First-principles data

L12 Pt<sub>3</sub>Ag [Pm-3m], single manganese impurity atom | r2SCAN (remark: it replaces Ag) | E<sub>sol</sub> at the solubility limit -0.03 eV | misfit volume ΔV -2.3 Å³ per solute atom | magnetic moment of the solute atom 4.1 μB
Al<sub>2</sub>S<sub>2</sub>Se [I4<sub>1</sub>md] | r2SCAN+D4 | ΔE<sub>f</sub> -1.20 eV per atom
CrPt [Pmma], -3% biaxial strain in the (001) plane | WC | computed band-gap energy 0.00 eV
monoclinic ZrO<sub>2</sub>, germanium–fluorine defect pair (Ge<sub>Zr</sub>–F<sub>i</sub>) | HSE06 (remark: Ge_Zr–F_i can rearrange into a lower defect; shallow levels aren't counted) | lower limit of the stable charge-state range -3 e
CaSnF<sub>4</sub> [P4/mmm] | r2SCAN | tin 5s occupation number per atom 1.9 | Sn 5s-band center vs. VBM (occupied states) -3.36 eV | tin 5p occupation number per atom 0.7 | Sn 5p-band center vs. VBM (occupied states) -4.82 eV | fluorine 2p occupation number per atom 5.7 | F 2p-band center vs. VBM (occupied states) -4.05 eV
AgGaTe<sub>2</sub> [I-42d] | r2SCAN | volume per atom 30.7 Å³ per atom [experiment: volume = 29.51 Å³/atom (diffraction)]
Y<sub>2</sub>SiAt<sub>2</sub> [R-3m] | r2SCAN+rVV10 | electron effective mass 0.36 m0
C16H17NSi [P21/m] | r2SCAN+rVV10 | effective hole mass parallel to b 4.2 m0 | hole effective mass at 13° from [101] 7.8 m0 | hole effective mass at 21° from [10−1] 23 m0
(1 1 0) LiGe<sub>2</sub>P<sub>3</sub> surface [Cmc2<sub>1</sub>] | r2SCAN | specific surface energy 0.61 J/m^2
Ca<sub>13</sub>Ga<sub>14</sub> [C2/m] | r2SCAN | density of states at the Fermi level 0.40 per eV per atom
Cs<sub>3</sub>NbF<sub>7</sub> [Cm] | HSE06 | largest sphere-integrated Nb moment magnitude 0.52 μB
RaHfO3 [Pm-3m] | DD-r2SCANH with spin-orbit coupling | computed band-gap energy 5.94 eV
α-KB<sub>3</sub>H<sub>8</sub> | HSE06 | computed band-gap energy 7.36 eV
C<sub>12</sub>H<sub>16</sub>Cu<sub>3</sub>N<sub>16</sub>O<sub>2</sub> [C2/m] | HSE06 | computed smallest direct gap 2.53 eV
VZn<sub>2</sub> [Cmcm] | r2SCAN | volume per atom 13.9 Å³ per atom
(1 1 4) InSn<sub>2</sub>Br<sub>5</sub> surface [I4/mcm] | r2SCAN+rVV10 | specific surface energy 0.21 J/m^2
SrAgCl4 [Pmmn] | r2SCAN+rVV10 | real part ε<sub>1</sub> of the complex permittivity for 633 nm light 0.99 | ε<sub>2</sub> at 633 nm 1.8
minyulite (KAl<sub>2</sub>(PO<sub>4</sub>)<sub>2</sub>(OH)·4H<sub>2</sub>O) | r2SCAN+rVV10 | m<sub>dh</sub>* 12 m0 | valence band effective density of states N<sub>v</sub> at 300 K 1.1e+21 cm^-3 | E(VB) − E(VB−1) 0.00 eV
Rb2PbP2O7 [C2/c] | r2SCAN | average QTAIM charge of Rb 0.89 e | average QTAIM charge of Pb 1.56 e | average QTAIM charge of P 3.84 e | average QTAIM charge of O -1.57 e
(1 0 1) Y<sub>2</sub>Pd<sub>5</sub>Si<sub>2</sub> surface [P4/mmm], outermost layer half a plane of YPd, subsurface Pd | r2SCAN | average surface stress (f<sub>xx</sub> + f<sub>yy</sub>)/2 (positive in tension) 0.8 N/m
ZrNbMnFe [F-43m] | PET-OMat-S (machine-learned potential) | minimum optical phonon frequency ω<sub>min</sub> at the Γ point (imaginary modes negative) 203.2 1/cm
LaSbOSe2 [P4/nmm] | r2SCAN+rVV10 | layer height h from lowest to highest nucleus 11.30 Å | strain ε of the layer when freed from the bulk -0.2 % | basal spacing of the crystal 14.41 Å | min. interlayer contact length 3.48 Å
Ba<sub>2</sub>LaCu<sub>5</sub>S<sub>6</sub> [C2/m] | r2SCAN | Cu–S nearest-neighbor distance 2.18 Å | La–S nearest-neighbor distance 2.84 Å | Ba–S nearest-neighbor distance 3.21 Å
NiPdAlF<sub>6</sub> [C2/c] | r2SCAN+U | electron effective mass 9.80 m0
GdCoGe [Pnma] | r2SCAN | density of states at the Fermi level 0.48 per eV per atom
MoSi2-type TaNi<sub>2</sub> (110) on a rhombohedral ZrCl<sub>2</sub> (0001) substrate | r2SCAN+rVV10 | closest atomic contact across the interface 3.06 Å | dipole-induced potential shift at the interface 0.966 eV
Ru<sub>2</sub>TeSe<sub>3</sub> [Pm] | r2SCAN+rVV10 | average Bader volume of Ru 14.9 Å3 | average Bader volume of Te 27.4 Å3 | average Bader volume of Se 23.0 Å3
amorphous B52Si48 oxide | r2SCAN+rVV10 (remark: a learned potential made the glass) | longitudinal sound velocity v<sub>l</sub> 4.85 km/s | shear-wave velocity V<sub>S</sub> 2.87 km/s
Ta<sub>3</sub>MoS<sub>8</sub> [Cm] | r2SCAN+rVV10, with independent particles | 365 nm k value of the film 1.14 | film n at 365 nm 3.38
TiV<sub>4</sub>Cr [F-43m], on the lattice of TiV4W | PBEsol | N(E) within ~0.2 eV of E<sub>F</sub> 1.636 states/eV per atom | DOS spin polarization near E<sub>F</sub> -7.07 % | largest atomic spin magnetic moment 0.553 μB
CaHfO<sub>3</sub>/AgNbO<sub>3</sub>, coherently strained to (001)-oriented GdScO<sub>3</sub> | a dielectric-dependent hybrid + SOC | band offset VBM(CaHfO<sub>3</sub>) − VBM(AgNbO<sub>3</sub>) -1.21 eV | computed bandgap of CaHfO<sub>3</sub> 6.71 eV | computed bandgap of AgNbO<sub>3</sub> 2.27 eV
RbIrS<sub>2</sub> [R3m] | r2SCAN shifted to the HSE06 gap | computed E<sub>onset</sub> − E<sub>g</sub> 0.15 eV | energy at which direct absorption first reaches 10 per micrometre 2.93 eV | linear absorption coefficient (direct transitions, 589 nm) 0.00 per μm | η<sub>max</sub> of an ideal 0.5 μm thick solar cell (direct transitions only) 11.9 %